Computed values

According to DFT-HSE06, MgAuAl₄ (C2/m) has a lowest optical-branch frequency at the BZ center (negative for an imaginary mode) of 55.56 1/cm.
According to DFT-r2SCAN, CrVO4-type indium vanadate (+1.5% biaxial strain in the (100) plane) has a lowest optical-branch frequency at the BZ center (negative for an imaginary mode) of 109.3 1/cm, a ⟨ε_∞⟩ of 3.836 and a n_avg (long-wavelength limit, mean over directions) of 1.959.
At the DFT-r2SCAN level, MgPb₂SSe₂ (Cmc2₁) (on the lattice of MgHg2SSe2) shows a lowest optical-branch frequency at the BZ center (negative for an imaginary mode) of 25.35 1/cm.
At the DFT-PBEsol level, TiVB₄ (Immm) shows a lowest optical-branch frequency at the BZ center (negative for an imaginary mode) of 293.7 1/cm, an e-ph coupling constant of 0.231 and a 300 K electron mean free path of 15.12 nm.
According to SevenNet-0 (machine-learned potential), MgRuO4 (Pnc2) (+0.8% biaxial strain in the (001) plane) has a lowest optical-branch frequency at the BZ center (negative for an imaginary mode) of 124.0 1/cm.
At the DFT-PBEsol level, barium thiosilicate (Ba₂SiS₄) (Ama2) (on the lattice of Sr2SiS4) shows a lowest optical-branch frequency at the BZ center (negative for an imaginary mode) of 37.16 1/cm.
According to DFT-r2SCAN, Lu2Ti2O7 (C2/m) has a lowest optical-branch frequency at the BZ center (negative for an imaginary mode) of 103.2 1/cm.
At the DFT (LDA) level, CaHg₂Sb₂ (P3̄m1) shows a lowest optical-branch frequency at the BZ center (negative for an imaginary mode) of 28.13 1/cm.
According to DFT (LDA), Y₂ScAlO₆ (R3̄) has a lowest optical-branch frequency at the BZ center (negative for an imaginary mode) of 116.9 1/cm.
At the DFT-PBEsol level, LiBa₂AgP₂ (P6̄m2) shows a lowest optical-branch frequency at the BZ center (negative for an imaginary mode) of 67.32 1/cm.
At the DFT-PBEsol level, BaEu4Y (P4/mmm) (on the lattice of BaEu4Ca) shows a lowest optical-branch frequency at the BZ center (negative for an imaginary mode) of 32.36 1/cm.
At the PET-OMat-S (machine-learned potential) level, AgMnO2 (C2/m) (+2% biaxial strain in the (100) plane, other dimensions held) (remark: not the ground state) shows a lowest optical-branch frequency at the BZ center (negative for an imaginary mode) of 89.01 1/cm.
At the DFT-PBEsol level, YIr₂B₂C (I4/mmm) shows a lowest optical-branch frequency at the BZ center (negative for an imaginary mode) of 99.26 1/cm, an ab-plane electron-phonon resistivity at 300 K of 12.65 μΩ·cm, a phonon-limited resistivity along the c axis at 300 K of 16.91 μΩ·cm, an e-ph coupling constant of 0.339 and a 300 K electron mean free path of 9.432 nm.
According to DFT-PBEsol, HfTa₂N (P4/nmm) (at 2 GPa) has a lowest optical-branch frequency at the BZ center (negative for an imaginary mode) of 72.07 1/cm.
At the DFT-r2SCAN level, YSc2AlN4 (R-3m) (at 3 GPa) shows a lowest optical-branch frequency at the BZ center (negative for an imaginary mode) of 140.5 1/cm.
According to DFT-r2SCAN, Lu2CoNi3 (R-3m) has a lowest optical-branch frequency at the BZ center (negative for an imaginary mode) of 105.5 1/cm.
According to DFT-r2SCAN, PtNiSi (P4₂/mmc) has a lowest optical-branch frequency at the BZ center (negative for an imaginary mode) of 110.0 1/cm, an ab-plane electron-phonon resistivity at 300 K of 8.567 μΩ·cm, a phonon-limited resistivity along the c axis at 300 K of 5.936 μΩ·cm, an e-ph coupling constant of 0.282 and a 300 K electron mean free path of 19.25 nm. As measured, PtNiSi (P-62m) has a resistivity of 273 μΩ cm (polycrystal, 300 K, four-probe).
According to MACE-MPA-0 (machine-learned potential), SrCaN4 (C2) (+2% uniaxial strain along [010], other dimensions held) has a lowest optical-branch frequency at the BZ center (negative for an imaginary mode) of 61.79 1/cm.
At the PET-MAD-S 1.6 (machine-learned potential) level, Pd₇In (Fm3̄m) shows a lowest optical-branch frequency at the BZ center (negative for an imaginary mode) of 81.90 1/cm.
According to DFT-HSE06, CuAl2-type AgIn₂ (-1.5% biaxial strain in the (110) plane) has a lowest optical-branch frequency at the BZ center (negative for an imaginary mode) of 50.95 1/cm.
At the DFT-PBEsol level, Y2Tl2SSe3 (P3m1) shows a lowest optical-branch frequency at the BZ center (negative for an imaginary mode) of 34.94 1/cm, a ⟨ε_∞⟩ of 8.400, a n_avg (long-wavelength limit, mean over directions) of 2.898 and a signed birefringence (n_ε − n_ω) of 0.149.
According to DFT-r2SCAN, SbTe5 (P2/m) (+3% biaxial strain in the (001) plane) has a lowest optical-branch frequency at the BZ center (negative for an imaginary mode) of -60.54 1/cm.
At the DFT-HSE06 level, BaSrZn₂Sn₂ (P3̄m1) shows a lowest optical-branch frequency at the BZ center (negative for an imaginary mode) of 59.76 1/cm.
According to DFT-PBEsol, La₃ZrO (Pm3̄m) has a lowest optical-branch frequency at the BZ center (negative for an imaginary mode) of 83.28 1/cm, an e-ph coupling constant of 0.649 and a 300 K electron mean free path of 3.156 nm.